Computed values

We ran r²SCAN, harmonic on SmNbO₄ [No. 15] and found that its ratio of upper to lower edge energy of the lowest-energy phonon gap with the r2SCAN meta-GGA (taken as 1 if gapless) is 1.12, its r2SCAN ZPE is 66.4 meV/atom and its r2SCAN vibrational entropy at 298 K is 121.2 J/(mol K).
When Rh₂Sb [No. 62] (element: Sb) is calculated with r²SCAN, harmonic, at constant volume, the harmonic heat capacity CV at 298 K (r2SCAN) is 71.4 J/(mol K).
When RhZn13 [C2/m] is calculated with PET-MAD, by thermodynamic integration, the melting temperature Tm calculated with a foundation potential is 889 K, the melting enthalpy ΔHm from a foundation-model potential is 130 kJ/mol and the relative volume change upon melting from a universal machine-learning interatomic potential is 5.1 %.
When rock-salt SnSb [Fm-3m] is calculated with DFT-PBEsol, the coefficient of linear expansion at 300 K averaged over the three principal axes is 16.55 10⁻⁶/K, the Grüneisen coefficient at a temperature of 300 K is 2.023, the isobaric heat capacity at 300 K is 51.20 J/(mol K) and the S(298.15 K) is 95.92 J/(mol K). Experimentally, SnSb (phase not stated) has a linear thermal expansion coefficient of 15.8 10⁻⁶/K (298 K).
When K2Pb2S3 [I213] is calculated with r²SCAN, harmonic, at constant volume, the harmonic heat capacity CV at 298 K (r2SCAN) is 168.0 J/(mol K).
We ran PET-OMAD-S (machine-learned potential) on GaAl₂Sb₂As [No. 119] and found that its min. optical phonon freq. at Γ (imag. as negative) is 56.42 1/cm, its coefficient of linear expansion at 300 K averaged over the three principal axes is 4.913 10⁻⁶/K, its Grüneisen coefficient at a temperature of 300 K is 0.563, its isobaric heat capacity at 300 K is 138.24 J/(mol K) and its S(298.15 K) is 201.54 J/(mol K).
We ran PBEsol, harmonic on HfTcRuSb [No. 129] (element: Sb) and found that its ratio of upper to lower edge frequency of the lowest phonon band gap (PBEsol, 1 if no gap) is 1, its E_ZPE from PBEsol phonons is 30.7 meV/atom, its vibrational entropy at 298 K (PBEsol) is 129.6 J/(mol K), its average Sb vibrational frequency (PBEsol) is 160 1/cm, its antimony mean force constant ⟨F⟩ calculated with PBEsol is 196 N/m and its PBEsol rms displacement of Sb along one axis at 0 K is 0.0308 Å.
We ran DFT-PBEsol on wurtzite BP (under 8 GPa pressure) and found that its S(298.15 K) is 19.284 J/(mol K). In the lab, BP (zincblende, F-43m) at ambient pressure shows a standard entropy of 26.8 J/(mol K) (298.15 K).
We ran r²SCAN+rVV10, harmonic, at constant volume on Sc₂S₃ [No. 71] and found that its harmonic heat capacity CV at 298 K (r2SCAN) is 111.5 J/(mol K).
When Y₃Sc₂Al₅B₂₀ [No. 65] is calculated with PBEsol, quasi-harmonic to first order, at constant pressure, with the electrons' part, if any, the constant-pressure heat capacity at 300 K calculated with PBEsol is 486 J/(mol K).
We ran PET-MAD, harmonic, at constant volume, on a structure that the potential relaxed and DFT didn't on BaW₂P₂ [No. 38] and found that its harmonic heat capacity at 298 K by a learned potential is 114.5 J/(mol K).
When CaPt5 [P6/mmm] is calculated with PET-OMAD-S (machine-learned potential), the min. optical phonon freq. at Γ (imag. as negative) is 61.76 1/cm, the coefficient of linear expansion at 300 K averaged over the three principal axes is 7.789 10⁻⁶/K, the basal-plane linear expansion coefficient α⊥ at 300 K is 9.901 10⁻⁶/K, the linear thermal expansion coefficient parallel to the c axis at 300 K is 3.566 10⁻⁶/K, the Grüneisen coefficient at a temperature of 300 K is 1.907 and the isobaric heat capacity at 300 K is 146.28 J/(mol K).
We ran PET-OMAD-S (machine-learned potential) on silver subfluoride (Ag₂F) [No. 164] and found that its min. optical phonon freq. at Γ (imag. as negative) is 81.38 1/cm, its coefficient of linear expansion at 300 K averaged over the three principal axes is 21.02 10⁻⁶/K, its basal-plane linear expansion coefficient α⊥ at 300 K is 26.79 10⁻⁶/K, its linear thermal expansion coefficient parallel to the c axis at 300 K is 9.486 10⁻⁶/K, its Grüneisen coefficient at a temperature of 300 K is 2.224 and its isobaric heat capacity at 300 K is 74.76 J/(mol K). Experimentally, it has a linear thermal expansion coefficient of 23 10⁻⁶/K (295 K, neutron powder diffraction) and a linear thermal expansion coefficient of 28 10⁻⁶/K (in the basal plane, 295 K, neutron powder diffraction).
We ran DFT-PBE on rock-salt YS [Fm-3m] and found that its coefficient of linear expansion at 300 K averaged over the three principal axes is 12.17 10⁻⁶/K, its Grüneisen coefficient at a temperature of 300 K is 1.887, its isobaric heat capacity at 300 K is 47.60 J/(mol K) and its S(298.15 K) is 62.54 J/(mol K).
When ZnO (under 8 GPa pressure) is calculated with DFT-PBEsol, the min. optical phonon freq. at Γ (imag. as negative) is 77.54 1/cm, the coefficient of linear expansion at 300 K averaged over the three principal axes is 0.483 10⁻⁶/K, the Grüneisen coefficient at a temperature of 300 K is 0.091, the isobaric heat capacity at 300 K is 39.04 J/(mol K) and the S(298.15 K) is 44.64 J/(mol K). As measured, ZnO (P63mc) at ambient pressure has a Grüneisen parameter of 0.81. As measured, ZnO (hexagonal, P63mc) at ambient pressure has a linear thermal expansion coefficient of 4 10⁻⁶/K (single crystal, whisker) and a standard entropy of 44 J/(mol K). As measured, ZnO (zincite, P63mc) at ambient pressure has a heat capacity of 40.25 J/(mol K) (298 K).
When ilmenite-type ZnTiO₃ [No. 148] is calculated with DFT-PBEsol, the min. optical phonon freq. at Γ (imag. as negative) is 138.4 1/cm, the coefficient of linear expansion at 300 K averaged over the three principal axes is 9.144 10⁻⁶/K, the Grüneisen coefficient at a temperature of 300 K is 1.632, the isobaric heat capacity at 300 K is 97.70 J/(mol K) and the S(298.15 K) is 93.05 J/(mol K). When ZnTiO3 (R-3) is measured, the standard entropy is 95 J/(mol K) (298 K).
When rocksalt CsCl [No. 225] is calculated with DFT-PBEsol, the coefficient of linear expansion at 300 K averaged over the three principal axes is 35.04 10⁻⁶/K, the Grüneisen coefficient at a temperature of 300 K is 1.575, the isobaric heat capacity at 300 K is 51.64 J/(mol K) and the S(298.15 K) is 104.46 J/(mol K). Experiment gives CsCl (Pm-3m) a Grüneisen parameter of 1.97 (at normal volume (V/V0 = 1)) and a standard entropy of 101.17 J/(mol K) (298 K). Experiment gives CsCl (cubic, Pm-3m) a linear thermal expansion coefficient of 45 10⁻⁶/K. Experiment gives CsCl (α) a heat capacity of 52.46 J/(mol K) (299.38 K).
When PaTc₂Si [No. 225] is calculated with PET-OMat, quasi-harmonic to first order, at constant pressure (on a structure that the potential relaxed and DFT didn't), the constant-pressure heat capacity at 300 K from a machine-learning potential is 98.0 J/(mol K).
When rocksalt RbBr is calculated with DFT-PBEsol, the coefficient of linear expansion at 300 K averaged over the three principal axes is 39.17 10⁻⁶/K, the isobaric heat capacity at 300 K is 52.20 J/(mol K) and the S(298.15 K) is 108.16 J/(mol K). In experiments on it, the linear thermal expansion coefficient is 37.7 10⁻⁶/K (300 K), the heat capacity is 12.68 cal/(mol K) (298 K) and the standard entropy is 25.9 cal/(mol K) (298 K).
When As₂O₃ [No. 43] is calculated with r²SCAN+rVV10, harmonic, the ratio of upper to lower edge energy of the lowest-energy phonon gap with the r2SCAN meta-GGA (taken as 1 if gapless) is 1.56, the r2SCAN ZPE is 66.5 meV/atom, the r2SCAN vibrational entropy at 298 K is 119.5 J/(mol K) and the harmonic heat capacity CV at 298 K (r2SCAN) is 94.0 J/(mol K). Measurements on As2O3 (arsenolite, Fd-3m) find a heat capacity of 95.65 J/(mol K) (298 K). Measurements on As4O6 (cubic, Fd-3m) find a standard entropy of 214.2 J/(mol K) (298 K).
We ran DFT-PBEsol on SrCa3Te4 [Pm-3m] and found that its mean clamped-ion dielectric constant is 6.776, its coefficient of linear expansion at 300 K averaged over the three principal axes is 15.79 10⁻⁶/K, its Grüneisen coefficient at a temperature of 300 K is 1.498, its isobaric heat capacity at 300 K is 198.00 J/(mol K), its S(298.15 K) is 336.48 J/(mol K) and its mean long-wavelength refractive index is 2.603.
When cubic perovskite KTaO₃ is calculated with PBEsol, harmonic, at constant volume, the harmonic lattice specific heat at 298 K computed with the PBEsol functional is 101.0 J/(mol K). In experiments on it, the heat capacity is 100 J/(mol K) (powder, 303.15 K, differential scanning calorimetry).
When HfTaCN [No. 123] is calculated with DFT-PBEsol, the S(298.15 K) is 84.96 J/(mol K).
When B1 NaH is calculated with DFT-PBE (remark: doubtful), the coefficient of linear expansion at 300 K averaged over the three principal axes is 37.31 10⁻⁶/K, the Grüneisen coefficient at a temperature of 300 K is 1.286, the isobaric heat capacity at 300 K is 36.12 J/(mol K) and the S(298.15 K) is 39.00 J/(mol K). Experimentally, it has a linear thermal expansion coefficient of 64 10⁻⁶/K (300 to 673 K), a heat capacity of 36.4 J/(mol K) (298.15 K, evaluated compilation) and a standard entropy of 40.02 J/(mol K) (298 K).